DFT results

| Formula | Symmetry | Case | Functional | Remark | Result | experimental value |
|---|---|---|---|---|---|---|
| YRh | P63/mmc | - | optPBE-vdW | - | minimum optical phonon frequency ω_min at the Γ point (imaginary modes negative) 115.6 cm-1 | - |
| Al5O3N3 | Pmm2 | - | r²SCAN | - | rms vibrational amplitude of N in the a direction at 298 K 0.060 angstrom; square root of the b-axis mean-square displacement of N at 298 K 0.064 angstrom; rms displacement of N along c at 298 K 0.063 angstrom | - |
| Zr3GeO8 | I-42m | - | r²SCAN | - | V/N 11 Å3/atom | volume 10.91 Å³/atom (diffraction) |
| NbTi4C3N2 | R-3m | - | r²SCAN | - | N quadrupolar coupling magnitude 0.145 MHz; highest nuclear quadrupole resonance frequency of nitrogen 0.108 MHz | - |
| c-BN(110) with a NbAl3 overlayer | - | - | r²SCAN with HSE06 band edges | this method failed its lab check | n-type Schottky barrier 2.56 eV; p-type Schottky barrier 3.22 eV | - |
| AgCNH2S2 | I-42d | holes | HSE06 with spin–orbit coupling | - | maximum PF/τ at 300 K 18 ×10¹⁰ W/(m K² s); maximum PF/τ at 600 K 29 ×10¹⁰ W/(m K² s); maximum PF/τ at 900 K 31 ×10¹⁰ W/(m K² s) | - |
| Pm-3m TlCl(110) on R-3m Sb2Te2Se(0001) | - | - | r²SCAN+rVV10 | - | work of interfacial separation 0.302 J m-2; closest atomic contact across the interface 3.51 angstrom; interface dipole (ID) 0.0228 eV | - |
| calcite-type ScBO3 | - | - | r²SCAN | - | position of the strongest infrared absorption band 1212 cm-1; highest infrared intensity among the vibrational modes 2880 km/mol; summed IR intensity ΣI_IR 5541 km/mol; highest infrared-active longitudinal optical mode frequency 1383 cm-1 | - |
| MgO (magnesium oxide) | - | F hopping between interstitial positions, rock-salt, q = -1 | CCSD(T) embedded in RPA+ | this method missed its lab check | energy barrier for migration in three dimensions 0.81 eV | - |
| C13H18N2O3Sn | P-1 | - | HSE06 | - | computed direct gap E_g^dir 3.04 eV; computed band gap in the presence of spin-orbit coupling 3.03 eV; computed minimum direct band gap with spin-orbit coupling 3.04 eV | - |
| hexagonal LaBr3 | - | 600 K | r²SCAN+rVV10 | - | 50% thermal conductivity accumulation frequency at 100 nm grain size 46 cm-1; 90% thermal conductivity accumulation frequency at 100 nm grain size 119 cm-1 | - |
| intermetallic Ca8Rh2Sn | C2/m | - | r²SCAN | - | per-atom electron population of the occupied Rh(4d) states 9.1; occupied Rh 4d band center relative to the Fermi level -1.79 eV; per-atom electron population of the occupied Sn(5s) states 1.8; occupied Sn 5s band center relative to the Fermi level -6.96 eV; per-atom electron population of the occupied Sn(5p) states 4.4; occupied Sn 5p band center relative to the Fermi level -1.55 eV | - |
| CaGeF | R-3m | - | r²SCAN | - | bulk-to-shear modulus ratio 1.53; longitudinal elastic wave velocity (v_l) 5.62 km/s; v_t 3.32 km/s; mean acoustic wave velocity 3.68 km/s; T_Debye 415 K; lower limit of lattice thermal conductivity 0.98 W m⁻¹ K⁻¹ | - |
| intermetallic MgZrCo | Cmcm | - | r²SCAN | - | elastic stiffness constant C44 63.8 GPa; elastic stiffness constant C55 62.1 GPa; elastic stiffness constant C66 5.0 GPa | - |
| YScCo2Ge2 (yttrium scandium cobalt germanide) | P-3m1 | - | r²SCAN | - | unscreened Drude ħω_p 3.71 eV; minimum principal-axis bare plasma energy ħω_p,min 3.11 eV; lowest bulk plasmon energy 16.03 eV; total solar absorptance of an opaque surface 52 %; fraction of daylight transmitted by a 10-nm-thick film 34 %; hyperbolic spectral bandwidth Δ(ħω) 0.00 eV | - |
| MnBiSe2Br | Pnma | 300 K | r²SCAN+rVV10 | - | median group velocity of heat-carrying phonons along the direction of highest thermal conductivity 1.2 km/s; median lifetime of the phonons responsible for heat conduction along the easiest heat-flow direction 7.3 ps | - |